Simulation summary

hexagonal ZrSiC2 (P63mc, No. 186)
functional: PET-OMAD-S (machine-learned potential)
bulk modulus: 160 GPa

tetragonal Mg2Mn2P2O (I4/mmm, No. 139)
functional: r2SCAN+rVV10
net moment: 0.00 μB per atom

cubic MnF2 (Pa-3, No. 205)
functional: r2SCAN+U
volume: 12.0 Å³ per atom
experimental value: MnF2 (P42/mnm): volume = 13.11 Å³/atom (diffraction)

hexagonal Y2Fe5Ni3B2 (P6mm, No. 183)
functional: DFT-r2SCAN
volume: 12.9 Å³ per atom

tetragonal TlCu2InSe4 (I-42m, No. 121)
functional: DFT-r2SCAN
net moment: 0.00 μB per atom

cubic AgAl3 (Pm-3m, No. 221)
functional: DFT-PBE
density of states within about 0.2 eV of the Fermi level: 0.347 states/eV per atom
mean Fermi velocity: 12.96 10⁵ m/s

tetragonal RaCu2S2 (I4/mmm, No. 139)
functional: DFT-r2SCAN
net moment: 0.00 μB per atom

WMoS4 (Pmmn), sheet, 3 layers
functional: PET-OMat-S+D3(BJ) (machine-learned potential)
cleavage energy: 0.53 J/m²

orthorhombic SrGeOS2 (P212121, No. 19)
functional: DFT-r2SCAN
volume: 23.2 Å³ per atom

monoclinic BeGa2O4 (Pm, No. 6)
functional: DFT-r2SCAN
theoretical band gap: 3.06 eV

cubic RuPo2 (F-43m, No. 216)
functional: r2SCAN+rVV10
volume: 27.0 Å³ per atom

rhombohedral LaSc(BO3)2 (R-3, No. 148)
functional: DFT-PBE
energy of formation: -3.05 eV per atom